| formula | symmetry | system | theory | remark | result | experiment |
|---|---|---|---|---|---|---|
| cubic CsGaH4 | F-43m | - | r²SCAN | - | volume 20 Å³ per atom | - |
| tetragonal K2Hg5 | P4/mbm | - | r²SCAN | - | magnetic moment per atom 0.0 μB/atom | - |
| SrZnBiH | P3m1 | - | r²SCAN | - | volume 23 Å³ per atom | - |
| orthorhombic chromium(II) sulfide | Cmcm | - | r²SCAN | - | E_f -0.9 eV atom⁻¹ | CrS (phase not stated): formation enthalpy -37.2 kcal/mol (298 K) |
| orthorhombic ScPtGa4 | Cmcm | - | r²SCAN | - | volume 17 Å³ per atom | - |
| rhombohedral LiRhO2 | R-3m | with the lattice vectors of LiCoO2 | GGA-PBE | - | wavenumber of the lowest-lying optical phonon at the Brillouin zone centre (negative if imaginary) 331.2 cm^-1 | - |
| defect chalcopyrite CdAl2Te4 | - | - | rSCAN | - | electron effective mass 0.31 m_0 | - |
| KGdPt5Cd2 | R-3m | - | r²SCAN | - | calculated Eg 0.0 eV | - |
| rhombohedral CdSnSSe | R3m | - | DFT-LDA | - | E_f -0.5 eV atom⁻¹ | - |
| rhombohedral MnTcI6 | R3 | - | r2SCAN+U+rVV10 | - | largest local moment 4.57 Bohr magnetons; magnetic polarization J 0.00 T; energy of the lowest non-ferromagnetic order relative to the ferromagnetic state -19 meV per magnetic atom | - |
| SrCeN2 | Pmm2 | - | HSE | - | calculated Eg 0.7 eV | - |
| TeSe5 | P2 | - | r²SCAN | - | calculated Kane energy parameter of the lowest vertical band-to-band transition 1.85 eV; calculated absorption onset relative to the band gap 0.19 eV | - |
| 1T-palladium ditelluride | - | (0001)-plane biaxial strain: -2.4% | GGA-PBEsol | - | wavenumber of the lowest-lying optical phonon at the Brillouin zone centre (negative if imaginary) 86.71 cm^-1; e-ph resistivity at 300 K (I ∥ ab) 16.80 micro-ohm cm; phonon contribution to the c-axis resistivity at 300 K 18.94 micro-ohm cm; electron-phonon coupling parameter 0.527; electron mean free path (EMFP) at 300 K 8.022 nm | unstrained PdTe2 (P-3m1): resistivity 23 μΩ cm (single crystal, 295 K, electrical transport), electron–phonon coupling constant 0.59 (polycrystal, by McMillan's formula, McMillan formula with mu* = 0.13); unstrained PdTe2 (hexagonal layered P-3m1): resistivity 24 μΩ cm (single crystal, in the basal plane, 300 K, four-probe electrical resistivity) |
| delta-hafnium nitride | - | P = 5 GPa | r²SCAN | - | electron-phonon coupling parameter 0.915; electron mean free path (EMFP) at 300 K 4.710 nm | - |
| orthorhombic Na2SiN2 | Ibam | - | r²SCAN | without LO-TO splitting | highest phonon wavenumber at q = 0 (without LO–TO splitting) 891 cm^-1 | - |
| orthorhombic Mg2PdO4 | Imma | - | HSE | - | calculated direct gap Eg^dir 2.53 eV | - |
| LiWO3(OH) | P-1 | - | r²SCAN | - | maximum zone-center phonon frequency without the nonanalytic correction 3254 cm^-1; dominant Raman peak position (700–1400 cm⁻¹ window) 751 cm^-1; dS/dΩ of the strongest Raman line within 700–1400 cm⁻¹ 744.1 10⁻⁹ per cm and steradian; total Raman efficiency S_tot in the 700–1400 cm⁻¹ window without LO lines 1293.1 10⁻⁹ per cm and steradian; integrated intensity of the strongest Raman peak between 700 and 1400 cm⁻¹ relative to the whole spectrum 31 % | - |
| hexagonal SrPtAs | P63/mmc | - | r²SCAN | - | modulus of rigidity (G) 34 GPa; Young modulus 90 GPa | - |
| tetragonal K2MgCl4 | I4/mmm | - | optB86b-vdW | - | volume 27 Å³ per atom | - |
| triclinic C2H4N3S2Cl | P-1 | - | r2SCAN+D4 | - | volume 13 Å³ per atom | - |
| wurtzite cadmium sulfide | - | P = 2 GPa | HSE06@PBE | - | calculated Eg 2.2 eV | CdS (greenockite, P63mc) at ambient pressure: band gap 2.4 eV |
| tetragonal KLaRu2O6 | P4/mmm | - | SevenNet-l3i5 (machine-learned potential) | without LO-TO splitting | highest phonon wavenumber at q = 0 (without LO–TO splitting) 583 cm^-1 | - |
| hexagonal Sc3BeAl3Ge2 | P-62m | - | a learned potential, on a structure that the potential relaxed and DFT didn't | - | volume after relaxation with a machine-learning interatomic potential instead of DFT 16.71 Å³ per atom; formation energy from a machine-learning potential on its own relaxed structure without DFT relaxation -0.586 eV atom⁻¹; ML-potential decomposition energy (negative if stable, structure relaxed by the potential and not by DFT) 17 meV atom⁻¹ | - |
| monoclinic Si2N2IBr | C2 | - | r2SCAN+rVV10 | - | magnetic moment per atom 0.0 μB/atom | - |